Simulation summary

CoCuSc6 [I4/mmm] by DFT-r2SCAN => V_zz at the Co nucleus -0.67 ×10²¹ V/m², EFG asymmetry (Co) 0.96, magnitude of the Co quadrupole coupling constant 6.80 MHz, highest-frequency Co NQR line 1.31 MHz, V_zz at the Cu nucleus 1.29 ×10²¹ V/m², EFG asymmetry (Cu) 0.01
CdCsSe3Y [Cmcm] by DFT-HSE06 => calculated smallest valence-to-conduction band separation at the same k-point 3.14 eV, calculated SOC-corrected band gap 3.02 eV, calculated E_g^dir (with SOC) 3.02 eV; vs experimental value: optical gap 2.54 eV (for light along the 11.1 Å axis, at an unstated temperature, by optical absorption, on a single crystal)
AgCuSiTe4Zn [I-4] by DFT-PBEsol => formation enthalpy -0.1 eV per atom
Y3Mg3Ir2Ag [P-62m], (10-10) surface, ending in Mg over Ir and, on the other side, ending in YMgAg over Mg by DFT-r2SCAN => average surface energy 1.12 J/m2, half the trace of the mean surface stress tensor (tensile positive) 0.7 N/m
BaCoDy2O5 [Immm] by r2SCAN+U (remark: 4f levels left out) => formation energy relative to the convex hull 12 meV per atom, density 8.05 g cm⁻³, μ_net without 4f moments 0.00 μB per formula unit
Cr2RhRu [Pmmn] by DFT-r2SCAN => mean Bader charge on chromium atoms 0.78 e, mean Bader charge on ruthenium atoms -0.69 e, mean Bader charge on rhodium atoms -0.86 e
Si:H glass (45 at.% H, ρ = 2.042 g/cm³) by r2SCAN+rVV10 (remark: a learned potential made the glass) => ion-clamped dielectric constant 9.95, total static dielectric constant 12.3
La2O7Zr2 [C2/m] by MACE-MPA-0 (machine-learned potential) => formation enthalpy -3.5 eV per atom; vs experimental value: La2O7Zr2 (Fd-3m): formation enthalpy -4102 kJ/mol, or -3.865 eV/atom (powder, 298 K, high-temperature oxide melt drop solution calorimetry)
As3CuPd4Y2 [P-4m2] by DFT-r2SCAN => density 8.20 g cm⁻³
Ca2HfP3SbZr [Pm], (001)-plane biaxial strain: +1% by PET-MAD-S 1.6 (machine-learned potential) => average volume per atom 23 Å³/atom
Heusler CrFe2Ga [Fm-3m] by DFT-PBEsol => average volume per atom 11 Å³/atom; vs experimental value: volume 12.35 Å³/atom (diffraction)
GeO5SnSr [C2/c] by DFT-r2SCAN => slope of E_g versus pressure 70.3 meV/GPa, calculated band-gap deformation potential dE_g/d ln V -7.89 eV, calculated hydrostatic deformation potential of the lowest direct gap (dE/d ln V) -7.78 eV, bulk modulus of elasticity 112 GPa